Computed values

At the the RPA on formation and cohesion (on r²SCAN's orbitals) level, rhombohedral MgTiN2 (magnesium titanium nitride) [R-3m] (remark: from hcp Ti) shows an E_f (RPA) of -1.44 eV atom⁻¹.
At the the RPA on formation and cohesion (on r²SCAN's orbitals) level, rhombohedral Hg3Bi2Sb2 (mercury bismuth antimonide) [R-3m] shows an E_f (RPA) of 0.04 eV atom⁻¹ and a RPA atomization energy per atom of 1.63 eV atom⁻¹.
At the the RPA on formation and cohesion (on r²SCAN's orbitals) level, ε-Ti2N (remark: from hcp Ti) shows an E_f (RPA) of -1.31 eV atom⁻¹. As measured, it has a formation enthalpy of -397.4 kJ/mol (handbook value quoted as experimental).
According to the RPA on formation and cohesion (on r²SCAN's orbitals), Sc2GaP [Cmcm] has an E_f (RPA) of -1.11 eV atom⁻¹ and a RPA atomization energy per atom of 4.60 eV atom⁻¹.